Calculated properties

DFT-HSE06 gives trigonal Ba3In2O9Pa (P-3m1) a calculated bandgap energy of 0.0 eV.
vdW-DF-cx predicts that orthorhombic ordered MgZn0.5Cd0.5PtO4 (Imm2) (uniaxially strained by -0.5% along [010]) has a calculated bandgap energy of 0.9 eV.
DFT-r2SCAN predicts that cubic CaK4O12U3 (Im-3m) has a calculated bandgap energy of 2.4 eV.
DFT-HSE06 gives orthorhombic CaLiN (Pnma) a calculated bandgap energy of 2.4 eV.
DFT (LDA) predicts that YPtSb (F-43m) (remark: doubtful: the gap is so narrow that the bands may be crossed or inverted) has a calculated bandgap energy of 0.0 eV. In experiments on it, the band gap is 0.16 eV (high-temperature resistivity).
DFT-HSE06 gives trigonal Mo3NbSSe7 (P3m1) a calculated bandgap energy of 0.0 eV.
mBJ gives monoclinic B4C (Cm) (single point on the r2SCAN geometry) a calculated bandgap energy of 3.4 eV. In experiments on B4C (R-3m), the band gap is 2.09 eV (optical measurements).
TM gives orthorhombic BaMg2O3 (Immm) a calculated bandgap energy of 3.1 eV.
an optimally tuned hybrid with spin-orbit coupling gives K8Ag2MoS8 (C2) a calculated bandgap energy of 2.5 eV.
r2SCAN+rVV10 gives SrCuSb (P63/mmc) a calculated bandgap energy of 0.1 eV.
HISS predicts that tetragonal AsLa2Te (P4/mmm) (fixed La2AsSe cell) has a calculated bandgap energy of 0.0 eV.
DFT (LDA) predicts that tetragonal AlO4P (I-4) has a calculated bandgap energy of 5.7 eV. In the lab, AlO4P (phase not stated) shows an optical gap of 8.1 eV.